{"compound": "chalcopyrite copper indium diselenide (CuInSe2)", "experiment": "linear thermal expansion coefficient 6.6 10⁻⁶/K (chalcopyrite, 300 K), standard entropy 163 J/(mol K) (298 K, EMF)", "method": "PET-OMAD-S (machine-learned potential)", "lowest zone-center optical phonon frequency (negative if imaginary) [cm^-1]": 53.30, "linear CTE α_avg (300 K) [10⁻⁶/K]": 6.769, "mean Gruneisen parameter ⟨γ⟩ (300 K)": 0.740, "C_p(300 K) [J/(mol K)]": 96.12, "entropy at 298.15 K [J/(mol K)]": 162.24}
{"compound": "ScAlN₂", "space_group": "#160", "method": "PET-OMAD-S (machine-learned potential)", "lowest zone-center optical phonon frequency (negative if imaginary) [cm^-1]": 165.8, "linear CTE α_avg (300 K) [10⁻⁶/K]": 3.759, "linear thermal expansion coefficient perpendicular to the c axis at 300 K [10⁻⁶/K]": 5.290, "α_c at 300 K [10⁻⁶/K]": 0.696, "mean Gruneisen parameter ⟨γ⟩ (300 K)": 0.787, "C_p(300 K) [J/(mol K)]": 69.44}
{"compound": "Cd2SSe", "space_group": "P3m1", "method": "PBEsol", "lowest zone-center optical phonon frequency (negative if imaginary) [cm^-1]": 37.12, "linear CTE α_avg (300 K) [10⁻⁶/K]": 3.509, "linear thermal expansion coefficient perpendicular to the c axis at 300 K [10⁻⁶/K]": 4.087, "α_c at 300 K [10⁻⁶/K]": 2.351, "mean Gruneisen parameter ⟨γ⟩ (300 K)": 0.400, "C_p(300 K) [J/(mol K)]": 94.64}
{"compound": "Al₂S₃ (aluminum sulfide)", "space_group": "#167", "experiment": "Al2S3 (P61): heat capacity 105.1 J/(mol K) (298.15 K, evaluated compilation), standard entropy 116.9 J/(mol K) (single crystal, 298 K)", "method": "PET-OMAD-S (machine-learned potential)", "lowest zone-center optical phonon frequency (negative if imaginary) [cm^-1]": 168.0, "linear CTE α_avg (300 K) [10⁻⁶/K]": 8.553, "mean Gruneisen parameter ⟨γ⟩ (300 K)": 1.227, "C_p(300 K) [J/(mol K)]": 108.20, "entropy at 298.15 K [J/(mol K)]": 107.95}